DFT results

Within r²SCAN, Mg2Pd4Sn3 (C2/m) is found to have a ΔHf of -0.59 eV/atom.
Ta3PoI7 (P3m1) was studied in r2SCAN+rVV10, where its ΔHf equals -0.50 eV/atom.
CuMnPdO4 (Imma) was studied in r2SCAN+U, where its ΔHf equals -1.14 eV/atom.
Within r²SCAN, ZrRhAu (P63/mmc) is found to have a ΔHf of -0.67 eV/atom.
Within r²SCAN, NpNi2 (Fd-3m) is found to have a ΔHf of -0.31 eV/atom.
Rb3Pm2ErS6 (C2/m) was studied in r2SCAN+rVV10, where its ΔHf equals -2.15 eV/atom.
Within optB88-vdW, TaMoPt8 (Cmmm) (remark: doubtful: it includes the strain energy of another functional's geometry) is found to have a ΔHf of -0.29 eV/atom.
Pd3PtSb4 (P2/m) was studied in OFR2, where its ΔHf equals -0.43 eV/atom.
Sc2GeTe (P-3m1) was studied in BEEF-vdW (remark: doubtful: it includes the strain energy of another functional's geometry), where its ΔHf equals -0.87 eV/atom.
Within HSE06, PtRe2Se2Te4 (P-6m2) (remark: doubtful: it includes the strain energy of another functional's geometry) is found to have a ΔHf of 0.09 eV/atom.
GeSiB39As39 (Pmm2) was studied in HSE06, where its ΔHf equals -0.09 eV/atom.
Within r²SCAN, Ba2AgIn3Al4 (P-4m2) is found to have a ΔHf of -0.34 eV/atom.
Within LDA, Rb3SbTe3 (R3m) is found to have a ΔHf of -0.74 eV/atom.
CuLi2IrH6 (P-3m1) was studied in SG4, where its ΔHf equals -0.25 eV/atom.
PtSb2 (platinum diantimonide) (Pnnm) was studied in SCAN+rVV10, where its ΔHf equals -0.63 eV/atom. When PtSb2 (Pa-3) is measured, the formation enthalpy is -161 kJ/mol, or -0.556 eV per atom (at 298 K, by direct synthesis calorimetry).
PdSnF6 (R-3m) was studied in PET-MAD-S 1.6 (machine-learned potential), where its ΔHf equals -1.82 eV/atom.
SrCa5Te6 (C2/m) was studied in rSCAN (remark: doubtful: it includes the strain energy of another functional's geometry), where its ΔHf equals -1.92 eV/atom.
Within r2SCAN+rVV10, C20H13Br2P (P-1) is found to have a ΔHf of 0.06 eV/atom.
CaCo2Sn7 (I4/mmm) was studied in r2SCAN+rVV10, where its ΔHf equals -0.12 eV/atom.
Mg2Zn3Se3Te2 (R3m) was studied in r²SCAN, where its ΔHf equals -0.91 eV/atom.
Ba2LaTaO6 (C2/m) was studied in PBEsol, where its ΔHf equals -3.17 eV/atom.
Li2CoP4O12 (C2/c) was studied in r2SCAN+U, where its ΔHf equals -2.38 eV/atom.
Within r2SCAN+U, orthorhombic CsFeO2 is found to have a ΔHf of -1.78 eV/atom.
Within WC, NaSO4 (P-1) (remark: doubtful: it includes the strain energy of another functional's geometry) is found to have a ΔHf of -1.46 eV/atom.